Simulation summary

PBEsol+DMFT gives rhodium (Rh) (Fm-3m, no. 225) an electronic heat capacity coefficient γ of 3.656 mJ/(mol K²). When it is measured, the Sommerfeld coefficient is 4.9 mJ/(mol K²) (from 1.2 to 2.0 K data).

r²SCAN gives Al5 Mn6 Ti1 (Immm, no. 71) an energy above hull of 17 meV/atom, a cohesive energy of 3.81 eV/atom, a states at Fermi level of 0.47 per eV per atom, an unenhanced Sommerfeld coefficient of 13.4 mJ/(mol K²) and a density of 4.98 g/cm³.

PBEsol+DMFT predicts that the Al1 Ni4 (001) surface (Imma, no. 74) (11.9 Å film) has an electronic heat capacity coefficient γ of 37.440 mJ/(mol K²).

r²SCAN predicts that Ge1 Ru5 Si4 (P4/mmm, no. 123) has an energy above hull of 25 meV/atom, a cohesive energy of 5.96 eV/atom, a states at Fermi level of 0.14 per eV per atom, an unenhanced Sommerfeld coefficient of 3.3 mJ/(mol K²) and a density of 9.09 g/cm³.

r²SCAN+U gives MgFe3Cr8O16 (P-4m2) a vibrational entropy (50 K) of 14 J/(mol K), a vibrational entropy (100 K) of 76 J/(mol K), a vibrational entropy (200 K) of 249 J/(mol K), a vibrational entropy (298 K) of 426 J/(mol K), a vibrational entropy (600 K) of 834 J/(mol K) and a vibrational entropy (1000 K) of 1173 J/(mol K).

r²SCAN, quasi-harmonic to first order, at constant pressure, with the electrons' part, if any predicts that BeGaBO4 (R-3) has a heat capacity at constant pressure at 300 K by r2SCAN of 100.8 J/(mol K).

r²SCAN gives Al2 Ir1 O6 (P4_2/mnm, no. 136) an energy above hull of 42 meV/atom, a cohesive energy of 5.62 eV/atom, a states at Fermi level of 0.13 per eV per atom, an unenhanced Sommerfeld coefficient of 2.70 mJ/(mol K²), a density of 6.67 g/cm³ and a formation energy with spin-orbit coupling of -2.147 eV/atom.

r²SCAN+U gives Hf1 O4 V1 (P2/c, no. 13) a vibrational entropy (50 K) of 4.8 J/(mol K), a vibrational entropy (100 K) of 20.4 J/(mol K), a vibrational entropy (200 K) of 61.8 J/(mol K), a vibrational entropy (298 K) of 100.2 J/(mol K), a vibrational entropy (600 K) of 187.8 J/(mol K) and a vibrational entropy (1000 K) of 259.8 J/(mol K).

r²SCAN gives Eu1 Ge4 In2 Ir4 (I-42m, no. 121) an isochoric heat capacity (50 K) of 98 J/(mol K), an isochoric heat capacity (100 K) of 190 J/(mol K), an isochoric heat capacity (200 K) of 246 J/(mol K), an isochoric heat capacity (298 K) of 261 J/(mol K), an isochoric heat capacity (600 K) of 271 J/(mol K) and an isochoric heat capacity (1000 K) of 273 J/(mol K).

r²SCAN gives Fe21 P6 W2 (Fm-3m, no. 225) an energy above hull of 83 meV/atom, a cohesive energy of 4.76 eV/atom, a states at Fermi level of 0.61 per eV per atom, an unenhanced Sommerfeld coefficient of 41.8 mJ/(mol K²), a density of 8.52 g/cm³ and a formation energy with spin-orbit coupling of -0.133 eV/atom.

r²SCAN+rVV10 gives C8H8Cl2CoN2S2 (C2/c) a vibrational entropy (50 K) of 41 J/(mol K), a vibrational entropy (100 K) of 108 J/(mol K), a vibrational entropy (200 K) of 218 J/(mol K), a vibrational entropy (298 K) of 313 J/(mol K), a vibrational entropy (600 K) of 540 J/(mol K) and a vibrational entropy (1000 K) of 761 J/(mol K).

r²SCAN predicts that Ba3 Hf1 O9 Zr2 (P-3m1, no. 164) has an isochoric heat capacity (50 K) of 75 J/(mol K), an isochoric heat capacity (100 K) of 168 J/(mol K), an isochoric heat capacity (200 K) of 267 J/(mol K), an isochoric heat capacity (298 K) of 312 J/(mol K), an isochoric heat capacity (600 K) of 356 J/(mol K) and an isochoric heat capacity (1000 K) of 368 J/(mol K).

r²SCAN predicts that Ba4Cu3Al (Pmm2) has an energy above hull of 101 meV/atom, a cohesive energy of 2.95 eV/atom, a states at Fermi level of 0.91 per eV per atom, an unenhanced Sommerfeld coefficient of 17.28 mJ/(mol K²) and a density of 4.82 g/cm³.

r²SCAN predicts that Sb1 Ta2 V1 (Ama2, no. 40) has an energy above hull of 34 meV/atom, a cohesive energy of 5.95 eV/atom, a states at Fermi level of 0.36 per eV per atom, an unenhanced Sommerfeld coefficient of 3.36 mJ/(mol K²), a density of 12.88 g/cm³ and a formation energy with spin-orbit coupling of -0.171 eV/atom.

PBEsol+DMFT predicts that Ir1 Ni2 Ru3 (P3m1, no. 156) has an electronic heat capacity coefficient γ of 24.906 mJ/(mol K²).

r²SCAN gives As1 Zn23 Zr6 (Fm-3m, no. 225) an energy above hull of 0.0 meV/atom, a cohesive energy of 2.73 eV/atom, a states at Fermi level of 0.40 per eV per atom, an unenhanced Sommerfeld coefficient of 27.9 mJ/(mol K²) and a density of 7.62 g/cm³.

r²SCAN gives Co1 Pd2 Pt5 (I4/mmm, no. 139) an energy above hull of 0.0 meV/atom, a cohesive energy of 5.26 eV/atom, a states at Fermi level of 1.06 per eV per atom, an unenhanced Sommerfeld coefficient of 20.00 mJ/(mol K²), a density of 17.5 g/cm³ and a formation energy with spin-orbit coupling of -0.088 eV/atom.

r²SCAN+rVV10 predicts that amorphous Al79P21 oxide (remark: a learned potential made the glass) has a vibrational entropy at 300 K of 1.64 k_B per atom and a zero-point energy of 96.4 meV/atom.

GGA-PBEsol gives beryllium oxide (BeO) (P6_3/m, no. 176) a lowest optical phonon at the zone centre (negative if imaginary) of 238.2 cm⁻¹, a mean linear thermal expansion coefficient at 300 K of 3.670 10⁻⁶/K, a mean Grüneisen parameter at 300 K of 0.696, a heat capacity at constant pressure at 300 K of 26.84 J/(mol K) and an entropy at 298.15 K of 16.758 J/(mol K). Experimentally, BeO (P63mc) has a linear thermal expansion coefficient of 9 10⁻⁶/K (average value), a Grüneisen parameter of 1.19 (298 K), a heat capacity of 25.52 J/(mol K) (298 K) and a standard entropy of 14 J/(mol K) (298.15 K, evaluated compilation).

r²SCAN predicts that Bi2 Sn1 Ti8 (C2/m, no. 12) has an energy above hull of 47 meV/atom, a cohesive energy of 4.33 eV/atom, a states at Fermi level of 0.56 per eV per atom, an unenhanced Sommerfeld coefficient of 14.5 mJ/(mol K²), a density of 7.33 g/cm³ and a formation energy with spin-orbit coupling of -0.193 eV/atom.

r²SCAN gives Co6 Fe1 Pt1 (C2/m, no. 12) an energy above hull of 91 meV/atom, a cohesive energy of 4.86 eV/atom, a states at Fermi level of 0.81 per eV per atom, an unenhanced Sommerfeld coefficient of 15.20 mJ/(mol K²), a density of 10.79 g/cm³ and a formation energy with spin-orbit coupling of -0.021 eV/atom.

r²SCAN+rVV10, quasi-harmonic to first order, at constant pressure, with the electrons' part, if any gives Ba1 Ge7 P12 (R-3, no. 148) a heat capacity at constant pressure at 300 K by r2SCAN of 438 J/(mol K).

r²SCAN gives Ca1 Rh1 Sn1 (P-62m, no. 189) an energy above hull of 72 meV/atom, a cohesive energy of 4.27 eV/atom, a states at Fermi level of 0.47 per eV per atom, an unenhanced Sommerfeld coefficient of 3.30 mJ/(mol K²), a density of 6.76 g/cm³ and a formation energy with spin-orbit coupling of -0.677 eV/atom.

r²SCAN gives Zr4Ir3Pt (Pm) an energy above hull of 13 meV/atom, a cohesive energy of 7.24 eV/atom, a states at Fermi level of 0.74 per eV per atom, an unenhanced Sommerfeld coefficient of 14.08 mJ/(mol K²), a density of 12.71 g/cm³ and a formation energy with spin-orbit coupling of -1.006 eV/atom.

r²SCAN gives BaLaAlO4 (P212121) a vibrational entropy (50 K) of 14.0 J/(mol K), a vibrational entropy (100 K) of 49.0 J/(mol K), a vibrational entropy (200 K) of 114.1 J/(mol K), a vibrational entropy (298 K) of 165.2 J/(mol K), a vibrational entropy (600 K) of 271.6 J/(mol K) and a vibrational entropy (1000 K) of 357.0 J/(mol K).

PET-OMAD-S (machine-learned potential) predicts that Ba1 Mg2 Sb2 (Fddd, no. 70) has a lowest optical phonon at the zone centre (negative if imaginary) of 43.39 cm⁻¹, a mean linear thermal expansion coefficient at 300 K of 13.47 10⁻⁶/K, a mean Grüneisen parameter at 300 K of 1.149, a heat capacity at constant pressure at 300 K of 120.60 J/(mol K) and an entropy at 298.15 K of 206.70 J/(mol K).

PBEsol+DMFT predicts that Cu1 Ni2 Se6 (C2/m, no. 12) has an electronic heat capacity coefficient γ of 11.448 mJ/(mol K²).

PBEsol+DMFT gives a (001) thin film of cobalt diselenide (CoSe2) (about 10 Å thick) an electronic heat capacity coefficient γ of 10.161 mJ/(mol K²).

r²SCAN+rVV10 gives Rb3PaNp2Se6 (C2/m) an energy above hull of 13 meV/atom, a cohesive energy of 4.66 eV/atom, a states at Fermi level of 0.45 per eV per atom, an unenhanced Sommerfeld coefficient of 12.7 mJ/(mol K²) and a density of 6.29 g/cm³.

r²SCAN predicts that tungsten aluminum boride MAB phase (WAlB) has a vibrational entropy (50 K) of 2.4 J/(mol K), a vibrational entropy (100 K) of 12.3 J/(mol K), a vibrational entropy (200 K) of 35.7 J/(mol K), a vibrational entropy (298 K) of 56.4 J/(mol K), a vibrational entropy (600 K) of 101.4 J/(mol K) and a vibrational entropy (1000 K) of 137.7 J/(mol K).

r²SCAN predicts that Cs3 Cu8 Se6 (C2/m, no. 12) has an energy above hull of 17 meV/atom, a cohesive energy of 3.41 eV/atom, a states at Fermi level of 0.32 per eV per atom, an unenhanced Sommerfeld coefficient of 12.9 mJ/(mol K²) and a density of 5.99 g/cm³.

PBEsol+DMFT gives Co1 Ir5 (Cmmm, no. 65) an electronic heat capacity coefficient γ of 16.884 mJ/(mol K²).